formula  symmetry  system  functional  remark  result  experiment
VFe3  Fm-3m  -  r²SCAN  -  bulk modulus B0 154 GPa  -
Ca2PbO4  Pbam  -  r²SCAN+rVV10  -  conduction-band density of states effective mass 0.40 m_0; DOS effective mass md* for holes 2.59 m_0; smallest vertical gap to the next band up among states near the conduction band edge 1.15 eV; effective electron mass mn* in the direction of lowest mass 0.35 m_0; electron effective mass in the heaviest direction 0.45 m_0; splitting between the spin-up and spin-down conduction band minima 0.00 eV  -
Na₂CdPbO₄  P2/m  -  WC  -  conduction-band effective mass 0.27 m_0  -
Ca₂PF  Pmmn  -  r²SCAN  -  ΔHf -2.41 eV per atom  -
C₂₁H₁₅F₂NO  P2₁  -  r²SCAN+rVV10  -  unsigned quadrupole coupling constant (QCC) of N 4.92 MHz; N NQR frequency ν_NQR (highest line) 4.08 MHz  -
Ge3Si2C  I-4m2  -0.5% biaxial strain in the (001) plane  GGA-PBEsol  -  volume per atom 17.8 Å³/atom  -
MgNi2Si2  I4/mmm  -  r²SCAN  -  wavelength of the reflectance dip 400 nm; minimum reflectance of the dip 34 %  -
Ni3S2  R32  -  SCAN  -  volume per atom 13.0 Å³/atom  volume = 13.60 Å³/atom (diffraction)
Nb(110)–monolayer GeS interface  -  -  r²SCAN+rVV10  the sheet didn't stay whole  rigid work of separation 4.66 J/m2; contact work function 4.72 eV; E_vac(with sheet) − E_vac(without sheet) -0.249 eV  -
In-doped Y₃Si₅(0001)/Si(111) interface (In on Si site)  -  areal density 0.65 × 10¹⁴ cm⁻²  r²SCAN  a nearly equal site gives another shift; an idealized interface; this method failed its lab check  change in electron barrier height upon doping 0.10 eV  -
(210)-oriented Ga₄GeS₄ surface  Pa-3  -  r²SCAN  -  specific surface energy 0.71 J/m2  -
Sc₄NbC₄I  R-3m  -  r²SCAN  -  magnetic moment 0.00 μ_B/atom  -
GeCu2O4  Fddd  -1% biaxial strain in the (110) plane  HSE  -  softest optical mode frequency at q = 0 (negative if unstable) 115.2 cm-1  -
orthorhombic CaCl₂(100)/zinc-blende BeTe(110) interface  -  -  r²SCAN+rVV10 with HSE06 band edges  -  valence band discontinuity ΔEv (positive if higher in CaCl₂) -3.73 eV; conduction band discontinuity ΔEc (positive if higher in CaCl₂) 0.93 eV  -
C₁₄H₁₄CoN₂O₈  P-1  -  r²SCAN+rVV10 shifted to the HSE06 gap  -  calculated absorption onset energy minus bandgap 0.16 eV; direct absorption onset at α = 10 μm⁻¹ 3.12 eV; absorption coefficient at 589 nm from direct transitions 0.00 per μm; ideal PCE at 0.5 μm absorber thickness (direct transitions only) 8.7 %  -
CdS  R3m  P-for-S substitution (site 3 of 3), 1-in-12 replacement  sX-LDA  doubtful: a hybrid seldom loses a moment, so this one has probably kept a false state from its start  calculated widest DOS gap near the Fermi level EF 1.373 eV; calculated energy gap between occupied and unoccupied states 0.000 eV; M_tot per cell 0.000 Bohr magnetons; highest spin moment of any atom 0.000 Bohr magnetons  undoped CdS (phase not stated): band gap = 2.4 eV (bulk macrocrystals)
AgIn0.367Al0.633O2  R-3m  random alloy  r²SCAN  -  mixing enthalpy ΔH_mix 43.4 meV per atom; alloy interaction parameter 0.748 eV per shared site; theoretical density 6.72 g/cc; relative excess volume V^E/V_Vegard -0.1 %  -
BiGeTe₃  P-31m  As-for-Te substitution, in the growth limit that most favours this defect  r²SCAN+rVV10 with HSE06 band edges  -  E_f(q = 0, EF = E_VBM) 0.81 eV; E_f(q = -1, EF = E_VBM) 0.82 eV  -
BaF3  Pmmn  (001) surface, ending in 2 F over Ba  r²SCAN  -  outward relaxation of surface F atoms relative to the slab center 0.00 angstrom  -
C₁₈H₁₀Cd₂N₄O₁₂  C2/m  -  r²SCAN+rVV10 shifted to the HSE06 gap  -  calculated absorption onset energy minus bandgap 0.00 eV; direct absorption onset at α = 10 μm⁻¹ 2.62 eV; absorption coefficient at 589 nm from direct transitions 0.00 per μm; ideal PCE at 0.5 μm absorber thickness (direct transitions only) 11.0 %  -
MgSb₂Se₄  Pnma  -  r²SCAN  -  modulus of rigidity 15 GPa; tensile modulus 39 GPa  -
LiSr₆Ru₂O₁₂  C2/m  -  r²SCAN  -  ΔHf -2.40 eV per atom  -
cubic LiCl(100)/cubic In₂O₃(100) interface  -  -  r²SCAN+rVV10 with HSE06 band edges  -  valence band discontinuity ΔEv (positive if higher in LiCl) 0.04 eV; conduction band discontinuity ΔEc (positive if higher in LiCl) 5.33 eV  -
substitutional N at the SiO₂/Si(001) interface, Si site, abrupt interface model  -  areal density 1.69 × 10¹⁴ cm⁻²  r²SCAN  another sort of site lies lower; energies inside the oxide are probably several eV too high; a lone dopant may differ; an idealized interface; this method failed its lab check  relative energy of an interstitial in bulk silicon (main interface site as zero) 0.92 eV; energy of the substitutional solute deep inside the Si region, relative to the primary interface site 1.10 eV; E(Si site, 6th atomic layer of Si) − E(main interface site) 1.05 eV; relative energy (Si site in the 3rd Si atomic layer vs. main interface site) 1.04 eV; E(Si site, 2nd atomic layer of Si) − E(main interface site) 0.00 eV; energy on the substitutional site in the first atomic layer of Si relative to the main interface site 5.19 eV  -